Simulation summary

SevenNet-0 (machine-learned potential) gives Tl2MnF4 (I4/mmm) a cell volume per atom of 18.6 Å³ per atom. r2SCAN gives CsRbCaBrI3 (Imm2) a cell volume per atom of 47.1 Å³ per atom. SCAN+rVV10 gives Pb2HgS2Cl2 (C2/m) a cell volume per atom of 28.3 Å³ per atom. r2SCAN predicts that TiFeGe (Pnma) has a cell volume per atom of 14.3 Å³ per atom. PBEsol gives Zr3TaCr8 (R3m) a cell volume per atom of 14.3 Å³ per atom. SevenNet-l3i5 (machine-learned potential) gives IrRh3P8 (P1) a cell volume per atom of 15.4 Å³ per atom. r²SCAN+rVV10 gives Ba(ClO3)2·H2O (C2/c) a cell volume per atom of 13.3 Å³ per atom. Experiment gives it a volume of 13.68 Å³/atom (diffraction). r²SCAN+rVV10 gives Ba3SiS5 (I4/mcm) a cell volume per atom of 26.6 Å³ per atom. When Ba3SiS5 (Pnma) is measured, the volume is 27.44 Å³/atom (diffraction). rSCAN predicts that Pb3SeTe2 (P-3m1) has a cell volume per atom of 32.8 Å³ per atom. MACE-MPA-0 (machine-learned potential) gives antiperovskite Co3InN a cell volume per atom of 11.3 Å³ per atom. r2SCAN gives Tb3Co4Ge13 (Pm-3n) a cell volume per atom of 16.6 Å³ per atom. r2SCAN gives RhPtCuZn (F-43m) a cell volume per atom of 13.3 Å³ per atom. r2SCAN predicts that La2Cu3Zn6 (P-62m) has a cell volume per atom of 18.3 Å³ per atom. GFN1-xTB (tight binding) predicts that silicon (P2_1/m) (at a pressure of 6 GPa) has a cell volume per atom of 21.2 Å³ per atom. Measurements on Si (Fd-3m) at ambient pressure find a volume of 20.02 Å³/atom (diffraction). r2SCAN gives Ca4Mg4Ru3H22 (P-43m) a cell volume per atom of 9.6 Å³ per atom. r²SCAN+U predicts that Sr6BiFe(BO3)6 (R-3) has a cell volume per atom of 12.6 Å³ per atom. LDA gives VGaF6 (R-3) (+0.75% isotropic strain within the (0001) plane) (remark: doubtful: it relaxed to a cell whose proportions differ from the given one's by over 8%) a cell volume per atom of 10.8 Å³ per atom. PBEsol gives AlGaV2O8 (C2/m) a cell volume per atom of 11.1 Å³ per atom. r2SCAN gives Ti2CoIn (P4/mmm) a cell volume per atom of 16.4 Å³ per atom. PET-MAD-S 1.6 (machine-learned potential) gives Ti2ZrTaW4Si4 (Amm2) a cell volume per atom of 15.1 Å³ per atom. r2SCAN predicts that VNiAl2 (P4/mmm) has a cell volume per atom of 13.3 Å³ per atom. r²SCAN+rVV10 gives C18H10FeN6Ni (Pnnm) a cell volume per atom of 11.1 Å³ per atom. r²SCAN+rVV10 predicts that Cu2HfBr6 (R-3) has a cell volume per atom of 26.3 Å³ per atom. HSE06 predicts that Ac2Si2S7 (P4_12_12) has a cell volume per atom of 26.5 Å³ per atom. PET-MAD-S 1.6 (machine-learned potential) gives CsY2TlSe4 (P-6m2) (-1% strain applied along the [0001] axis) a cell volume per atom of 30.7 Å³ per atom. HSE06 predicts that Mg7Ni4V4O17 (P-1) has a cell volume per atom of 9.7 Å³ per atom. MACE-MPA-0 (machine-learned potential) gives Ba2HfNbSe6 (P4/mmm) a cell volume per atom of 27.8 Å³ per atom. r2SCAN predicts that BaAg6Se4 (I4/mmm) has a cell volume per atom of 23.3 Å³ per atom. r2SCAN predicts that Hf26N35 (C2/m) has a cell volume per atom of 13.2 Å³ per atom. r²SCAN+SOC gives Rh2PtSn (P4/mmm) a cell volume per atom of 15.5 Å³ per atom. r2SCAN predicts that Li4BiGaO6 (C2) has a cell volume per atom of 9.7 Å³ per atom. revTPSS predicts that NaGeP (P6_3mc) has a cell volume per atom of 21.7 Å³ per atom.